DFT results

Rb3CaPb2Br9 (P-3m1) / r²SCAN shifted to the HSE06 gap + SOC / calculated excess of the optical onset over the energy gap 0.03 eV / direct absorption onset at α = 10 μm⁻¹ 3.14 eV / 589 nm absorption coefficient due to k-conserving transitions 0.00 per μm / theoretical maximum power conversion efficiency of a 0.5 μm thick solar cell from direct absorption 8.8 %
RhMnSe4 (rhodium manganese selenide) (P-1) / r²SCAN+rVV10 / calculated band gap 0.00 eV
KTlBa2F8 (potassium thallium barium fluoride) (P2/m) / DFT-r2SCAN / distance between the nearest thallium and fluorine atoms 2.22 Å / distance between the nearest barium and fluorine atoms 2.55 Å / distance between the nearest potassium and fluorine atoms 2.63 Å
Y2Au2Zn3 intermetallic (C2/m) / DFT-r2SCAN / shear modulus 33.7 GPa / Young's modulus 90.5 GPa / Poisson ratio 0.34 / mass per unit volume 9.32 g cm⁻³ / K 94.0 GPa / elastic anisotropy index Aᵁ 0.66
BeSeO3·H2O (P212121), C on O's site, site 4a at 0.21 0.83 0.88, in the growth that favours it most / r²SCAN with HSE06 band edges / energy of formation for net charge +2 with the electron chemical potential at the VBM 2.90 eV / energy of formation for net charge +1 with the electron chemical potential at the VBM 4.65 eV / energy of formation for net charge -1 with the electron chemical potential at the VBM 10.73 eV / energy of formation for net charge -2 with the electron chemical potential at the VBM 14.34 eV
SnS2 (Fd-3m) / r²SCANh / calculated band gap 2.13 eV [lab value: SnS2 (P-3m1): band gap = 2.28 eV (single crystal, XPS and inverse photoemission)]
SiH8 (I-4m2), at 1 GPa / G0W0+BSE / exciton binding energy (lowest direct state) 2.150 eV / optical gap (lowest bright exciton) 8.819 eV / index of refraction at 589 nm (excitons included) 1.562
Ti8ZnSb2 (P-1), neutral Zn-on-Ti antisite (site 1 of 4), 33-atom cell, from the pure elements / optB88-vdW (remark: doubtful: it includes the strain energy of another functional's geometry) / formation energy E_f 0.17 eV